First-principles data

- TiSnTeSSe2 (P1): PBEsol volume 28.9 Å^3/atom
- Fe1 Ga2 Ti1 (#123): r²SCAN volume 14.3 Å^3/atom
- Ir1 Ru1 (#141): MS-B86bl volume 13.7 Å^3/atom
- defect chalcopyrite mercury thiogallate: vdW-DF3-opt2 volume 22.6 Å^3/atom [measured: volume 22.21 Å³/atom (diffraction)]
- Al1 Pb1 Y4 Zn4 (#83), -2.4% equibiaxial strain in (100): HSE06 volume 22.0 Å^3/atom
- Al2 B2 La1 (#164): rMS-RPBEl volume 16.6 Å^3/atom
- C3H6K2N10O4 (P-1): r2SCAN+rVV10 volume 10.8 Å^3/atom
- Cu1 Nb1 O6 W1 (#146): HSE06 volume 12.0 Å^3/atom
- Ba3 O9 Ti1 Zr2 (#164): MACE-MPA-0 (machine-learned potential) volume 14.6 Å^3/atom
- Cd4 S1 Se1 Te2 (#156): OFR2 volume 30.3 Å^3/atom
- BaTeSe2 (Pm): r2SCAN+rVV10 volume 31.3 Å^3/atom
- Ir1 Ni1 Pt1 V1 (#47): PBEsol volume 13.0 Å^3/atom
- NbRuIrMo (Pmmm): PBEsol volume 14.9 Å^3/atom
- CrTiSe4 (P2/m): r2SCAN+rVV10 volume 21.1 Å^3/atom
- Ba8RhIr2 (C2/m): r2SCAN+rVV10 volume 45.2 Å^3/atom
- O1 Sm3 Zn1 (#63): r²SCAN volume 22.3 Å^3/atom